Calculated properties

According to DFT (r2SCAN), orthorhombic Ba2Ir2SbAs (Pmc2_1, #26) has a mean atomic volume of 27.0 Å³/atom.

At the PBE, from the optical spectrum level, hexagonal NaCuAs (P6_3/mmc, #194) (wavelength: 1550, thickness: 10) shows a ħω_p (Drude) of 4.76 eV.

According to GW (G0W0 from PBE), beta-cristobalite SiO2 (I-42d) (+3% biaxial strain in the (001) plane) has a computed VBM–CBM gap of 8.84 eV. Measurements on unstrained SiO2 (phase not stated) find a band gap of 8.95 eV.

At the hybrid DFT (HSE06) level, cubic K2RhGaH6 (Fm-3m, #225) shows an E_f of -0.24 eV per atom.

According to DFT (PBE), pyrite-type RuTe2 has a mean atomic volume of 22.8 Å³/atom. In the lab, it shows a volume of 21.75 Å³/atom (diffraction).

At the DD-r²SCANH with spin-orbit coupling level, hexagonal YAlO3 (P6_3/mmc, #194) shows an offset of the lowest direct gap above the band gap computed with DD-r²SCANH of 0.36 eV.

According to r²SCAN+rVV10, rhombohedral KAsS2 (R-3m, #166) has an electron effective mass of 0.24 m_0.

At the optB88-vdW level, AuGa (P213) (on the lattice of PdGa) (remark: doubtful) shows a DOS within ~0.2 eV of EF of 0.226 states/eV per atom.

According to DFT (r2SCAN), hexagonal Hf2SnB2 (P-6m2, #187) has a net spin moment of 0.00 Bohr magnetons per atom.

At the DFT (PBEsol) level, cubic CaF2 (Fm-3m, #225) (pressurized to 4 GPa) shows a VRH Poisson's ratio of 0.308, a vL (polycrystal) of 6.990 km s⁻¹, a speed of sound (shear waves, polycrystal) of 3.680 km s⁻¹ and a Debye temperature from elastic constants of 524.9 K. In experiments on CaF2 (Fm-3m) at ambient pressure, the longitudinal speed of sound is 6.696 km/s (273.1 K, Hill average of single-crystal constants). In experiments on CaF2 (fluorite, Fm-3m) at ambient pressure, the Poisson's ratio is 0.28, the transverse speed of sound is 3.665 km/s (295.5 K, Hill average of single-crystal constants, pulse ultrasonic) and the Debye temperature is 474 K (calorimetric).

At the r²SCAN+U level, K3Cu2Mn2F12 (P2) shows a density of 3.67 g/cc.

At the DFT (r2SCAN) level, tetragonal CdSiN2 (I-42d, #122) shows a density of 5.95 g/cc, an E_hull (compound itself excluded from the hull) of 23 meV/atom and an atomisation energy per atom of 4.56 eV per atom.

According to rev-vdW-DF2, hexagonal WReS4 (P-6m2, #187) has a mean atomic volume of 17.8 Å³/atom.

At the DFT (PBEsol) level, tetragonal Ca2TeSe (P4/mmm, #123) shows a density of 4.201 g/cc, an average distance from each atom to its closest neighbor of 3.048 Å, a mean nearest-neighbour (NN) distance of selenium for a coordination number of 6 of 3.049 Å and a mean nearest-neighbour (NN) distance of tellurium for a coordination number of 6 of 3.049 Å.

At the r²SCAN+rVV10, averaged at 300 K level, cubic Ca3SnSe4 (Pm-3m, #221) shows a mean hole effective mass mh* of 0.04 m_0.

According to DFT (r2SCAN), tetragonal Sr2CrS3 (P4/nmm, #129) has an E_f of -1.85 eV per atom.

According to DFT (r2SCAN), NaAg2F6 (C2/c) has a net spin moment of 0.00 Bohr magnetons per atom.

At the DFT (PBEsol) level, trigonal Ca3Tl2Cd (P-3m1, #164) shows an E_f of -0.46 eV per atom.

According to DFT (PBEsol), spinel MgIn2S4 has a lowest Γ-point phonon frequency excluding acoustic modes (imaginary reported as negative) of 47.27 1/cm, an average κL at 300 K of 6.130 W/m·K and an isotopically pure lattice thermal conductivity κ_pure at 300 K, averaged over x, y and z of 6.144 W/m·K.

At the r²SCAN+D4 level, trigonal MoAsTeSe (P-3m1, #164) shows an E_f of -0.37 eV per atom.

According to r²SCAN+rVV10, tetragonal Zr5Te4 (I4/m, #87) has a ⟨σ_abs⟩/V over the 700–1350 nm band for a small sphere in H₂O of 7.2 μm² per μm³ and a ⟨σ_abs⟩/V over the 400–700 nm band for a small sphere in H₂O of 19.4 μm² per μm³.

At the GFN1-xTB (tight binding) level, anatase (TiO2) (pressurized to 4.5 GPa) shows a lowest Γ-point phonon frequency excluding acoustic modes (imaginary reported as negative) of 21.15 1/cm.

According to DFT (PBEsol), tetragonal TiRu3 (I4/mmm, #139) (at the lattice parameters of TiAl3) has a basal-plane ρλ of 7.149 10⁻¹⁶ Ω m² and a product of resistivity and electron mean free path along the c direction of 6.581 10⁻¹⁶ Ω m².

At the BLYP level, rhombohedral InGaZnO4 (R3m, #160) (ε = -3.6% along [0001], all other strain components zero) (remark: doubtful) shows a hole conductivity effective mass (directional harmonic mean) of 1.868 m_0.